When Y2ZnAl2 (P4/mbm, tetragonal) is calculated with DFT (r2SCAN), the mean Bader charge on yttrium atoms is 1.42 e, the mean Bader charge on zinc atoms is -1.26 e and the mean Bader charge on aluminum atoms is -0.80 e. In experiments on CdTe (F-43m), the band gap is 1.5 eV (bulk). When CdTe (Pbca) is calculated with hybrid DFT (HSE06), the computed bandgap energy is 1.67 eV. When Y5W2O12 (C2/m, monoclinic) is calculated with r²SCAN+U, the C46 is 10.2 GPa. We ran DFT (r2SCAN) on Al8BC5 (R-3m, rhombohedral) and found that its spectral reflectance R(λ) at 450 nm is 21 %, its spectral reflectance R(λ) at 550 nm is 15 %, its spectral reflectance R(λ) at 633 nm is 12 % and its spectral reflectance R(λ) at 650 nm is 12 %. We ran DD-RSH-CAM on an As_Se center in CdAlAsSe (R3m, rhombohedral) (remark: further charges may be stable) and found that its (+/0) charge transition level above the VBM is 0.08 eV, its (+/0) charge transition level below the CBM is 2.26 eV, its (0/-) charge transition level above the VBM is 0.77 eV and its (0/-) charge transition level below the CBM is 1.57 eV. We ran DFT (r2SCAN) on CrFe2Al(110) (P4/mmm, tetragonal) (7.8 Å thick film) (remark: doubtful) and found that its work function φ is 4.41 eV. When C8H16B2CaN4 (Ccce, orthorhombic) is calculated with r²SCAN+rVV10, the calcium electric field gradient (Vzz) is 0.70 ×10²¹ V/m², the asymmetry parameter η of the Ca EFG tensor is 0.06, the magnitude of the Ca quadrupole coupling constant is 0.693 MHz, the frequency of the uppermost Ca NQR line is 0.148 MHz, the boron electric field gradient (Vzz) is 0.51 ×10²¹ V/m² and the asymmetry parameter η of the B EFG tensor is 0.92. When a statistically disordered mixed crystal of GeSe0.5S1.5 (Fdd2, orthorhombic) is calculated with r²SCAN+rVV10, the mean nearest-neighbour Ge–Se distance is 2.36 Å and the mean nearest-neighbour Ge–S distance is 2.23 Å. We ran r²SCAN+rVV10 on palladium(100) [Fm-3m] on indium nitride (11-20) [P63mc], fit 4 and found that its shortest interfacial contact distance is 2.05 Å and its interface dipole is 0.388 eV. When Hg2BeTe3 (Cmc21, orthorhombic) is calculated with HSE06 + spin-orbit coupling, the undoped electrical conductivity over relaxation time along the a axis at 600 K is 0.00026 ×10¹⁸ per Ω m s, the undoped electrical conductivity over relaxation time along the a axis at 900 K is 0.010 ×10¹⁸ per Ω m s, the undoped electrical conductivity over relaxation time along the b axis at 600 K is 0.00025 ×10¹⁸ per Ω m s, the undoped electrical conductivity over relaxation time along the b axis at 900 K is 0.0099 ×10¹⁸ per Ω m s, the intrinsic c-axis conductivity per unit relaxation time (σc/τ) at T = 600 K is 0.00022 ×10¹⁸ per Ω m s and the intrinsic c-axis conductivity per unit relaxation time (σc/τ) at T = 900 K is 0.0083 ×10¹⁸ per Ω m s. When Sr2CoZrO6 (Fm-3m, cubic) is calculated with r²SCAN+U, the average spin moment per Co atom including induced moments is 1 μ_B. When Sr6ZrO8 (Fm-3m, cubic) is calculated with DFT (r2SCAN), the average phonon frequency of the Sr atoms is 144 1/cm, the average phonon frequency of the Zr atoms is 225 1/cm and the average phonon frequency of the O atoms is 346 1/cm. When TaMnCoAl (F-43m, cubic) (at a pressure of 4.5 GPa) is calculated with DFT (r2SCAN), the unit cell dimension a is 5.863 Å, the mass per unit volume is 10.60 g/cc, the mean nearest-neighbour distance is 2.539 Å, the shortest Co–neighbor distance in the first coordination shell is 2.539 Å, the longest Co–neighbour distance in the first coordination sphere is 2.539 Å and the volumetric strain is -1.874 %. When NaBiSiS4 (P21/c) is calculated with DFT (r2SCAN), the sodium electric field gradient (Vzz) is 0.44 ×10²¹ V/m², the asymmetry parameter η of the Na EFG tensor is 0.80, the magnitude of the Na quadrupole coupling constant is 1.11 MHz, the frequency of the uppermost Na NQR line is 0.609 MHz, the bismuth electric field gradient (Vzz) is 13.2 ×10²¹ V/m² and the asymmetry parameter η of the Bi EFG tensor is 0.89. When ordered AlAs0.5Sb0.5 (R3m, rhombohedral) is calculated with hybrid DFT (HSE06), the computed Eg^dir is 1.336 eV. We ran r²SCAN+U on MnFe2(PO4)2·2H2O (P-1, triclinic) and found that its asymptotic Curie temperature is -1.5 K. When Sr2CdAs2 (Cmc21, orthorhombic) is calculated with r²SCAN+rVV10, the E_above_hull is 0.0 meV atom⁻¹, the cohesive energy is 3.42 eV/atom and the mass per unit volume is 5.10 g/cc. When SrLaAgAl (F-43m, cubic) is calculated with MACE-MPA-0 (machine-learned potential), the polycrystalline P-wave velocity is 3.455 km s⁻¹, the speed of sound (shear waves, polycrystal) is 1.978 km s⁻¹ and the Debye characteristic temperature from elastic data is 213.0 K. We ran DFT (r2SCAN) on orthorhombic Sc2Mo3O12 and found that its C11 is 48.7 GPa, its C12 is 5.8 GPa, its C13 is 0.4 GPa, its C22 is 92.7 GPa, its C23 is 43.1 GPa and its C33 is 87.5 GPa. We ran DD-RSH-CAM on a N_Te center in ZnIn2Te3Se (P1, triclinic) (Wyckoff position 1a (0.39, 0.36, 0.73)) (remark: further charges may be stable) and found that its (0/-) charge transition level above the VBM is 0.70 eV and its (0/-) charge transition level below the CBM is 1.20 eV. When BaSnO3 (Pm-3m) is measured, the volume is 13.87 Å³/atom (diffraction). When BaSnO3 (R-3m, rhombohedral) is calculated with DFT (r2SCAN), the mean atomic volume is 15.4 Å³ per atom. We ran r²SCAN + spin-orbit coupling on electrons in Li4Ba3Sb4 (Immm) (remark: The undoped crystal's own electrons and holes change the coefficient by 10 μV/K or more up to 10²⁰ per cm³ at 300 K, up to 10²⁰ at 600 K and up to 10²⁰ at 900 K, and the second set's often at heavier doping and lower temperature too. Those values, of which some even have their sign reversed, hang on the overlap, and on giving electrons and holes the same relaxation time. r2SCAN can close a real gap. HSE06 gives these bands a gap of 0.02 eV) and found that its maximum power factor divided by relaxation time at 300 K is 3.1 ×10¹⁰ W/(m K² s), its maximum power factor divided by relaxation time at 600 K is 7.2 ×10¹⁰ W/(m K² s) and its maximum power factor divided by relaxation time at 900 K is 11 ×10¹⁰ W/(m K² s). We ran DFT (r2SCAN) on ZnBeSe2 (P-4m2, tetragonal) (remark: signs depend on the cell's orientation) and found that its second-order non-linear optical coefficient d31 is -9.47 pm/V. When DyPdGa2 (Cmcm, orthorhombic) is calculated with DFT (r2SCAN), the density of states at the Fermi level is 0.38 per eV per atom. When a Li_Sr center in Ruddlesden-Popper Sr2SnO4 (I4/mmm, tetragonal) is calculated with r²SCAN with HSE06 band edges, the PL band width W(300 K) for electron capture by the 0 state is 0.67 eV. When Cu2AuF6 (P-1, triclinic) is calculated with DFT (r2SCAN), the C45 is 5.4 GPa, the C46 is 1.8 GPa and the C56 is 2.8 GPa. We ran r²SCAN+rVV10 on C7H15N3O5 (P21, monoclinic) and found that its N 2p orbital occupancy per atom is 3.8 and its barycentre of the filled part of the N 2p band referenced to the valence band edge Ev is -5.56 eV. We ran r²SCAN+rVV10 on BaSiAs2 (I-42d) and found that its electron effective mass in the ab plane is 0.38 m0 and its electron effective mass along [001] is 0.78 m0. When SnPtS2Te2 (P3m1, trigonal) is calculated with HSE06+D3(BJ), the wavenumber of the lowest-lying optical phonon at the Brillouin zone centre (negative if imaginary) is 35.65 1/cm. When Pd8AlSe2 (C2/m, monoclinic) is calculated with DFT (r2SCAN), the aluminum electric field gradient (Vzz) is 1.75 ×10²¹ V/m², the asymmetry parameter η of the Al EFG tensor is 0.44, the magnitude of the Al quadrupole coupling constant is 6.21 MHz, the frequency of the uppermost Al NQR line is 1.80 MHz, the selenium electric field gradient (Vzz) is 4.31 ×10²¹ V/m² and the asymmetry parameter η of the Se EFG tensor is 0.62. When MgGa2SnN4 (I-42m) is calculated with HSE12s (remark: without LO-TO splitting), the highest Γ-point phonon frequency is 706 1/cm. We ran DFT (r2SCAN) on Rh6IrPd (P4/mmm, tetragonal) and found that its average atomic basin volume of rhodium from Bader analysis is 13.7 Å³, its average atomic basin volume of iridium from Bader analysis is 15.0 Å³ and its average atomic basin volume of palladium from Bader analysis is 14.1 Å³.